Simulation summary

Task: estimate the HSE06 result for BiBa3N (R3m).
Answer: theoretical band gap 0.95 eV

Task: estimate the PBEsol result for CdHgS2 (P-4m2).
Answer: shear modulus (Hill average) 16.60 GPa, Young's modulus (Hill average) 45.64 GPa, elastic constant C11 89.65 GPa, elastic constant C12 38.82 GPa and elastic constant C13 54.74 GPa

Q: What does WC give for B1 ZrN ((001) in-plane biaxial strain of -2.25%)?
A: The lowest optical phonon at the zone centre (negative if imaginary) is 481.4 cm⁻¹.

Task: estimate the PBEsol+SOC result for hexagonal close-packed Os ((0001) in-plane biaxial strain of -1.6%).
Answer: density of states within about 0.2 eV of the Fermi level 0.594 states/eV per atom and mean Fermi velocity 7.843 10⁵ m/s

Task: estimate the PBEsol result for NiW (Pm-3m).
Answer: density of states within about 0.2 eV of the Fermi level 1.378 states/eV per atom, mean Fermi velocity 3.158 10⁵ m/s, Drude plasma energy (mean over directions) 6.411 eV and resistivity times mean free path, ρλ (mean over directions) 4.916 10⁻¹⁶ Ω m²

Q: What does PET-MAD-S 1.6 (machine-learned potential) give for TaVN (P3m1)?
A: The volume is 11.9 Å³ per atom.

Task: estimate the HSE06 result for Ni3Cr2S6 (P-31m).
Answer: theoretical least direct gap 1.60 eV

Task: estimate the PBE result for a sheet of TaSn2S5Se (Cm) (2 layers).
Answer: density of states within about 0.2 eV of the Fermi level 0.197 states/eV per atom

Task: estimate the r²SCAN+rVV10 result for BiPbNa2 (Fm-3m).
Answer: width of the clear window above the lowest plasmon 0.50 eV, width of the hyperbolic range of photon energy 0.00 eV, chroma C* 1, lightness L* 95, redness a* -1 and yellowness b* 0.00

Q: What does PBEsol, quasi-harmonic to first order give for skutterudite Pt4ThGe12?
A: The mean linear thermal expansion at 300 K by PBEsol is 9.7 10⁻⁶/K, the mean linear thermal expansion from 300 to 1000 K by PBEsol is 10.1 10⁻⁶/K, the mean Grüneisen parameter at 300 K by PBEsol is 1.68 and the thermal pressure coefficient at 300 K by PBEsol is 3.58 MPa/K.

Task: estimate the PBEsol result for AlScB4 (P6/mmm).
Answer: theoretical band gap 0.00 eV

Q: What does r2SCAN give for CuRh2Ge (Fm-3m)?
A: The density is 10.88 g/cm³, the energy above competing phases is -41 meV/atom, the cohesive energy is 5.06 eV/atom and the states at Fermi level is 0.36 per eV per atom.

In the lab, BiCl3 (Pna21) shows a volume of 27.58 Å³/atom (diffraction).
Q: What does r²SCAN+D4 give for BiCl3 (P63)?
A: The volume is 26.7 Å³ per atom.

Q: What does r²SCAN+rVV10 give for SrCd2Cl6 (P-31m)?
A: The volume is 27.0 Å³ per atom.

Q: What does r2SCAN give for Ta2BiLuO8 (P2)?
A: The density is 9.53 g/cm³, the energy above competing phases is 25 meV/atom and the cohesive energy is 6.72 eV/atom.

Q: What does r2SCAN give for BaAl2O7B2 (Cm)?
A: The density is 3.05 g/cm³, the energy above competing phases is 32 meV/atom and the cohesive energy is 6.50 eV/atom.